DFT results

Crystal; Space group; System; Functional; Remark; Result; observed
TlScTe2; #166; -; r2SCAN+rVV10 shifted to the HSE06 gap; -; "calculated optical absorption onset relative to Eg 1.19 eV; energy at which direct absorption first reaches 10 per micrometre 2.21 eV; linear absorption coefficient (direct transitions, 589 nm) 3.2 per μm; η_max of an ideal 0.5 μm thick solar cell (direct transitions only) 5.2 %"; -
Li3Sb(111)/La2O2S(0001) junction; -; -; r2SCAN+rVV10; -; "work of interfacial separation 0.858 J m⁻²; shortest interatomic distance across the interface 1.85 Å; interface dipole (ID) 0.641 eV"; -
sphalerite ZnTe; -; (001) in-plane biaxial strain of -1.5%; hybrid DFT (HSE06); -; calculated minimum direct energy gap 2.277 eV; unstrained ZnTe (F-43m): band gap 2.26 eV (bulk)
LiAlSe2; #8; -; DSH; -; "onset energy of strong light absorption (abs. coeff. 10/μm) 4.570 eV; reflectance R at λ = 589 nm 14.49 %; refractive index n (λ = 589 nm) 2.229; extinction coefficient k at 589 nm 0.000; refractive index n (λ = 193 nm) 3.347; extinction coefficient k at 193 nm 1.456"; -
NiAu2Zn; #119; -; DFT (PBEsol); -; incompressibility 172 GPa; -
Ni3Cu2Al2; C2/m; -; DFT (r2SCAN); -; "dNN(Ni–Al) 2.43 Å; shortest Cu–Cu bond length 2.51 Å"; -
Ba3NpP2N6; #164; -; DFT (r2SCAN); -; net magnetic moment μ 0.00 Bohr magnetons per atom; -
HfNb2Au; #99; -; DFT (r2SCAN); -; "elastic constant C11 221 GPa; elastic constant C12 144 GPa; elastic constant C13 124 GPa; elastic constant C33 221 GPa; elastic constant C44 48.4 GPa; elastic constant C66 55.0 GPa"; -
Sc2AsSb; #166; (10-10) in-plane biaxial strain of +0.75%; PET-OMAD-S (machine-learned potential); -; "strain-induced change in total energy 0.884 meV per atom; average in-plane normal stress (+ tensile, − compressive) 0.884 GPa"; -
Ca5Te3SSe; #8; using the Sr5Te3SSe cell parameters; DFT (PBEsol); -; lowest optical phonon frequency at Γ (imaginary shown as negative) 42.61 cm⁻¹; -
MgRhAu2; P4/mmm; -; DFT (r2SCAN); -; "ε2^inter(0.5 eV) 61; ε2^inter(0.75 eV) 42; ε2^inter(1 eV) 30; ε2^inter(1.25 eV) 22; ε2^inter(1.5 eV) 19; ε2^inter(2 eV) 20"; -
Mn2CuGa; #123; -; DFT (r2SCAN); -; mean atomic volume 13.8 Å³ per atom; -
K2MnVCl6; P21/c; -; r2SCAN+U; -; "magnitude of CQ(Mn) 1.31 MHz; frequency of the uppermost Mn NQR line 0.365 MHz; electric field gradient (EFG) Vzz at vanadium nuclei 0.124 ×10²¹ V/m²; V-site field-gradient asymmetry parameter 0.18; magnitude of CQ(V) 0.157 MHz; frequency of the uppermost V NQR line 0.033 MHz"; -
Ga2SeTe2; #9; -; DFT (r2SCAN); -; "lowest optical phonon frequency at Γ (imaginary shown as negative) 42.05 cm⁻¹; one-third of the trace of the high-frequency dielectric tensor 7.975; mean long-wavelength refractive index 2.824"; -
C8H14CuO12; #4; -; r2SCAN+rVV10; -; "pressure coefficient of the band gap dE_g/dP -75.6 meV/GPa; calculated volume deformation potential of the band gap aV 1.75 eV; calculated hydrostatic deformation potential of the lowest direct gap (dE/d ln V) 1.74 eV; inverse volume compressibility 23.2 GPa"; -
VPt8; #139; -; DFT (r2SCAN); the magnetic order is undecided; net magnetic moment μ 0.02 Bohr magnetons per atom; -
LaAgIn6; #65; -; DFT (r2SCAN); -; "ε2^inter(3 eV) 8.6; ε2^inter(5 eV) 3.9"; -
La6FeRh2; #14; -; DFT (r2SCAN); -; "orbital-resolved DOS at EF for La 5d (eV⁻¹ per La atom) 0.83; orbital-resolved DOS at EF for La 4f (eV⁻¹ per La atom) 0.076; orbital-resolved DOS at EF for Fe 3d (eV⁻¹ per Fe atom) 0.46; orbital-resolved DOS at EF for Rh 4d (eV⁻¹ per Rh atom) 0.17"; -
Zr2Se(100)/SnO(001) junction; -; -; r2SCAN+rVV10; this method failed a lab check: work of separation; work of interfacial separation 0.97 J m⁻²; -
Cu2GaSe3; #9; -; r2SCAN+rVV10; -; "crystal density 5.72 g/cm³; energy relative to the most stable decomposition products -5 meV per atom; energy of cohesion 3.68 eV/atom; DOS at the Fermi level 0.46 per eV per atom"; -
Sr2CaPd4Ga3; #115; -; DFT (r2SCAN); -; "ε2^inter(0.5 eV) 84; ε2^inter(0.75 eV) 45; ε2^inter(1 eV) 24; ε2^inter(1.25 eV) 21; ε2^inter(1.5 eV) 18; ε2^inter(2 eV) 9.5"; -
Sc4Zr2In2ON; I4/mmm; -; r2SCAN+rVV10; -; "N(E) within ~0.4 eV of EF 0.640 states/eV per atom; Sc2ZrInO–Sc2ZrInN mixing energy (P4/mmm endmembers as reference) -2.482 meV per atom"; -
CaZnSi2O6 clinopyroxene; -; -; DFT (r2SCAN); -; "G 61.9 GPa; Young's modulus 158 GPa; negative ratio of transverse to axial strain 0.28; crystal density 3.85 g/cm³; inverse volume compressibility 112 GPa; universal elastic anisotropy (AU) 0.45"; bulk modulus 109.6 GPa (single crystal, high-pressure single-crystal X-ray diffraction)
zinc-blende AlP; #216; Be_{Al}, under the most favorable growth conditions for the defect; r2SCAN with HSE06 band edges; -; "defect formation energy of the +1 charge state for EF at the valence band edge 1.76 eV; defect formation energy of the 0 charge state for EF at the valence band edge 1.54 eV; defect formation energy of the -1 charge state for EF at the valence band edge 1.68 eV"; -
Zn2SiO4-II; -; H_{i}, under the most favorable growth conditions for the defect; r2SCAN with HSE06 band edges; -; "defect formation energy of the +1 charge state for EF at the valence band edge -1.92 eV; defect formation energy of the -1 charge state for EF at the valence band edge 6.17 eV"; -
MgRuGe; #129; -; DFT (r2SCAN); -; "dNN(Ru–Ge) 2.48 Å; dNN(Mg–Ge) 2.76 Å"; -
Hf3Zr3FeAl2; #189; -; DFT (r2SCAN); -; Fe-projected spin moment magnitude from a calculation with spin-orbit coupling 1.34 μ_B; -
MnCoRh4Ga2; #123; -; DFT (r2SCAN); -; "absorption cross section per unit volume of a small sphere in water from 400 to 700 nm 13 μm²/μm³; absorption cross section per unit volume of a small sphere in water from 700 to 1350 nm 3.9 μm²/μm³"; -
CuAlTe2; #160; -; PET-OMAD-S (machine-learned potential); -; lowest optical phonon frequency at Γ (imaginary shown as negative) 37.99 cm⁻¹; -
Zr2RhAl3; P63/mmc; -; DFT (r2SCAN); -; "net magnetization 0.24 T; DOS spin polarization at EF 3 %"; -
Sn2Sb2Te4S; #164; -; hybrid DFT (HSE06); -; calculated monolayer band gap 0.71 eV; -
CaGaAl; #129; -; DFT (r2SCAN); -; "ε2^inter(3 eV) 17; ε2^inter(5 eV) 5.1"; -